{"formula": "C10H16N2S4", "sg": "P-1", "xc": "r2SCAN+rVV10", "shear modulus [GPa]": 4.4, "Young's modulus [GPa]": 11.6, "Poisson ratio": 0.33, "density [g/cm³]": 1.52, "hydrostatic bulk modulus [GPa]": 10.9, "universal anisotropy index": 4.3}
{"formula": "BaMgMn2O6", "sg": "P-31m", "xc": "r2SCAN", "shear modulus [GPa]": 47, "Young's modulus [GPa]": 124}
{"formula": "Lu2Y3Ge5", "sg": "Cmcm", "xc": "r2SCAN", "shear modulus [GPa]": 60, "Young's modulus [GPa]": 145}
{"formula": "La2Mg3Cu2", "sg": "C2/m", "xc": "r2SCAN", "shear modulus [GPa]": 20.8, "Young's modulus [GPa]": 54.6, "Poisson ratio": 0.31, "density [g/cm³]": 4.76, "hydrostatic bulk modulus [GPa]": 48.5, "universal anisotropy index": 1.6}
{"formula": "ZnTe", "sg": "F-43m", "xc": "r2SCAN+rVV10", "shear modulus [GPa]": 25, "Young's modulus [GPa]": 65, "observed": "shear modulus = 23.4 GPa, Young's modulus = 61.1 GPa"}
{"formula": "HfPd8", "sg": "I4/mmm", "xc": "r2SCAN", "shear modulus [GPa]": 59.7, "Young's modulus [GPa]": 162, "Poisson ratio": 0.35, "density [g/cm³]": 12.4, "hydrostatic bulk modulus [GPa]": 186, "universal anisotropy index": 1.5}
{"formula": "NbSiP", "sg": "P4/nmm", "xc": "r2SCAN", "shear modulus [GPa]": 95.0, "Young's modulus [GPa]": 241, "Poisson ratio": 0.27, "density [g/cm³]": 5.54, "hydrostatic bulk modulus [GPa]": 174, "universal anisotropy index": 1.3}
{"formula": "NaMnAs", "sg": "P4/nmm", "xc": "r2SCAN", "shear modulus [GPa]": 28.4, "Young's modulus [GPa]": 68.9, "Poisson ratio": 0.22, "density [g/cm³]": 4.13, "hydrostatic bulk modulus [GPa]": 40.4, "universal anisotropy index": 0.28, "observed": "density = 4.09 g/cm³ (Cu2Sb type, measured density)"}
{"formula": "Ag2MgAl2Se5", "sg": "P21", "xc": "r2SCAN+rVV10", "shear modulus [GPa]": 15, "Young's modulus [GPa]": 41}
{"formula": "AgScTe2", "sg": "P-3m1", "xc": "r2SCAN+rVV10", "shear modulus [GPa]": 22.8, "Young's modulus [GPa]": 60.8, "Poisson ratio": 0.33, "density [g/cm³]": 6.51, "hydrostatic bulk modulus [GPa]": 60.0, "universal anisotropy index": 0.10}
{"formula": "URuS3", "sg": "Pnma", "xc": "r2SCAN", "shear modulus [GPa]": 55.5, "Young's modulus [GPa]": 143, "Poisson ratio": 0.29, "density [g/cm³]": 7.89, "hydrostatic bulk modulus [GPa]": 110, "universal anisotropy index": 1.0}
{"formula": "Ru4O3F9", "sg": "P1", "xc": "r2SCAN", "shear modulus [GPa]": 43.3, "Young's modulus [GPa]": 104, "Poisson ratio": 0.20, "density [g/cm³]": 5.35, "hydrostatic bulk modulus [GPa]": 52.5, "universal anisotropy index": 3.5}
{"formula": "Mg4RhAgAu2", "sg": "R-3m", "xc": "r2SCAN", "shear modulus [GPa]": 34.3, "Young's modulus [GPa]": 91.8, "Poisson ratio": 0.34, "density [g/cm³]": 8.70, "hydrostatic bulk modulus [GPa]": 95.1, "universal anisotropy index": 3.3}
{"formula": "Ti2NiRuSb2", "sg": "I-42d", "xc": "r2SCAN", "shear modulus [GPa]": 69.1, "Young's modulus [GPa]": 179, "Poisson ratio": 0.30, "density [g/cm³]": 7.62, "hydrostatic bulk modulus [GPa]": 148, "universal anisotropy index": 0.00}
{"formula": "SrBiRuO6", "sg": "P-31c", "xc": "r2SCAN", "shear modulus [GPa]": 40.7, "Young's modulus [GPa]": 106, "Poisson ratio": 0.31, "density [g/cm³]": 6.10, "hydrostatic bulk modulus [GPa]": 81.4, "universal anisotropy index": 0.97}
{"formula": "La2VIr4Si3", "sg": "P-4m2", "xc": "r2SCAN", "shear modulus [GPa]": 72.9, "Young's modulus [GPa]": 192, "Poisson ratio": 0.31, "density [g/cm³]": 11.1, "hydrostatic bulk modulus [GPa]": 172, "universal anisotropy index": 0.06}
{"formula": "BaSn2Br6", "sg": "P-31m", "xc": "r2SCAN", "shear modulus [GPa]": 6, "Young's modulus [GPa]": 16}
{"formula": "MgNiAs2O6", "sg": "P1", "xc": "r2SCAN+U", "shear modulus [GPa]": 49, "Young's modulus [GPa]": 126}
{"formula": "CoNiSi2", "sg": "P21/m", "xc": "PBEsol", "shear modulus [GPa]": 83, "Young's modulus [GPa]": 218}
{"formula": "TiSe2", "sg": "Fd-3m", "xc": "r2SCAN", "shear modulus [GPa]": 27.2, "Young's modulus [GPa]": 68.4, "Poisson ratio": 0.25, "density [g/cm³]": 5.05, "hydrostatic bulk modulus [GPa]": 46.5, "universal anisotropy index": 0.29, "observed": "TiSe2 (hexagonal, P-3m1): density = 5.26 g/cm³"}
{"formula": "Sr2PtIn2", "sg": "C2/m", "xc": "r2SCAN", "shear modulus [GPa]": 17.2, "Young's modulus [GPa]": 45.6, "Poisson ratio": 0.32, "density [g/cm³]": 6.78, "hydrostatic bulk modulus [GPa]": 42.9, "universal anisotropy index": 1.2}
{"formula": "Tl2O", "sg": "R-3m", "xc": "r2SCAN+rVV10", "shear modulus [GPa]": 14, "Young's modulus [GPa]": 36}
{"formula": "RbCdGeAs2", "sg": "P-1", "xc": "r2SCAN+rVV10", "shear modulus [GPa]": 18.4, "Young's modulus [GPa]": 45.6, "Poisson ratio": 0.24, "density [g/cm³]": 5.12, "hydrostatic bulk modulus [GPa]": 27.0, "universal anisotropy index": 0.87}
{"formula": "KCaScCl6", "sg": "P-31c", "xc": "r2SCAN+rVV10", "shear modulus [GPa]": 7.9, "Young's modulus [GPa]": 20.8, "Poisson ratio": 0.32, "density [g/cm³]": 2.15, "hydrostatic bulk modulus [GPa]": 16.3, "universal anisotropy index": 2.0}